CsFe2F6 (Pnma, Z = 4, 298 K, diffraction) | lab-measured | unit cell volume 565 Å³, or 15.69 Å³ per atom
SmCo2Ge2 (CeAl2Ga2 type, I4/mmm, Z = 2) | lab-measured | unit cell volume 163.4 Å³, or 16.34 Å³ per atom
Er3Co29Si4B10 (P4/nmm, 92 atoms per cell, diffraction) | lab-measured | unit cell volume 980.4 Å³, or 10.66 Å³ per atom
Ni2Mn5Bi4 (F-43m, 88 atoms per cell, 293 K, neutron powder diffraction) | lab-measured | unit cell volume 1798 Å³, or 20.44 Å³ per atom
FeS (α (low-temperature), hP24, P-62c, 24 atoms per cell) | lab-measured | unit cell volume 362.1 Å³, or 15.09 Å³ per atom
H4PbC3BrO2 (P41212, Z = 8, 296 K, diffraction) | lab-measured | unit cell volume 1161 Å³, or 13.19 Å³ per atom
MnV2O4 (tetragonal distorted spinel, I41/a, 28 atoms per cell, powder, 6 K, Rietveld refinement of X-ray and neutron diffraction) | lab-measured | unit cell volume 310.7 Å³, or 11.10 Å³ per atom
Zn3Ru (I4/mmm, Z = 4, 293 K, diffraction) | lab-measured | unit cell volume 220.8 Å³, or 13.80 Å³ per atom
Ti (P6/mmm, 3 atoms per cell, 5.7 K, X-ray diffraction) | lab-measured | unit cell volume 52.05 Å³, or 17.35 Å³ per atom
Rb2S5 (P212121, Z = 4, diffraction) | lab-measured | unit cell volume 809.3 Å³, or 28.90 Å³ per atom
HfB (NaCl type, Fm-3m, 8 atoms per cell) | lab-measured | unit cell volume 98.61 Å³, or 12.33 Å³ per atom
Pr9Sb5O5 (P4/n, 38 atoms per cell, 296 K, diffraction) | lab-measured | unit cell volume 955.8 Å³, or 25.15 Å³ per atom
MoP (WC type, P-6m2, Z = 1) | lab-measured | unit cell volume 28.71 Å³, or 14.35 Å³ per atom
UTeAs (P4/nmm, 6 atoms per cell, diffraction) | lab-measured | unit cell volume 152.2 Å³, or 25.36 Å³ per atom
ThN (Fm-3m, 8 atoms per cell, diffraction) | lab-measured | unit cell volume 136.1 Å³, or 17.01 Å³ per atom
PrNi5 (CaCu5 type, P6/mmm, 6 atoms per cell) | lab-measured | unit cell volume 84.24 Å³, or 14.04 Å³ per atom